Al on In's site next to W on In's site in bixbyite In2O3 (space group Ia-3) was studied in HSE, where its binding energy of the complex for Fermi level at the host's own trapped hole's level (positive = bound) equals -0.12 eV, its binding energy of the complex for EF = Ev + Eg/2 (positive = bound) equals 0.18 eV, its binding energy of the complex for n-type limit, EF = Ec (positive = bound) equals 0.18 eV and its binding energy of the complex for neutral pair from neutral constituents (positive = bound) equals 0.18 eV.
Within HSE, barium copper fluoride (BaCuF4) (space group P4/mbm) is found to have a cell volume per atom of 17 A^3/atom. As measured, BaCuF4 (Cmc21) has a volume of 14.46 Å³/atom (diffraction).
sodium copper tin chloride (NaCuSnCl6) (space group P-31c) was studied in r2SCAN+rVV10, where its avg. Bader charge (Na) equals 0.89 e, its avg. Bader charge (Cu) equals 0.74 e, its avg. Bader charge (Sn) equals 2.11 e and its avg. Bader charge (Cl) equals -0.62 e.
rubidium magnesium neptunium selenide (Rb2MgNp2Se6) (space group C2/m) was studied in r2SCAN+rVV10, where its m*_DOS (electrons) equals 25 mₑ, its Nc at 300 K equals 3.1e+21 cm^-3, its energy difference from the first conduction band to the next with the same spin equals 0.00 eV, its effective mass (holes) equals 4.0 mₑ, its hole DOS mass mdh equals 7.4 mₑ and its Nv at 300 K equals 5.1e+20 cm^-3.
VNi4P2 (space group P42/mnm) was studied in r²SCAN, where its average Bader volume of V equals 10.6 Å^3, its average Bader volume of Ni equals 10.5 Å^3 and its average Bader volume of P equals 13.9 Å^3.
Within HSE, intermetallic Ti3Zn (space group I4/mmm) is found to have a lowest zone-center optical phonon frequency (negative if imaginary) of 149.8 1/cm.
intermetallic WPd5Pt3 (space group Imm2) was studied in mBEEF (remark: doubtful: it includes the strain energy of another functional's geometry), where its E_mix (ref. WPt8 and WPd8, both I4/mmm) equals -26.84 meV per atom.
Within r²SCAN, ScInCrWO8 (space group P3m1) (remark: doubtful: the cell and its end members may not have kept one structure) is found to have an E_mix (ref. ScInW2O8 and ScInCr2O8, both P-3m1) of 6.334 meV per atom.
Sc3MnGa2 (space group Cmmm) was studied in r²SCAN, where its mean interband ε″ (800–2500 nm) equals 19.
strontium selenide (Sr2Se3) (space group I4_1md) was studied in PET-OMat-S (machine-learned potential), where its formation enthalpy equals -1.5 eV atom⁻¹.
Within r²SCAN, calcium titanium oxide (Ca2TiO4) (space group Fddd) is found to have a constant-volume specific heat (Cv, 298 K) of 0.707 kJ/(kg K).
ordered GeS0.2Se0.2Te0.6 (space group Cm) (+2% biaxial strain in the (001) plane) was studied in PET-OMAD-S (machine-learned potential), where its lowest zone-center optical phonon frequency (negative if imaginary) equals 39.85 1/cm.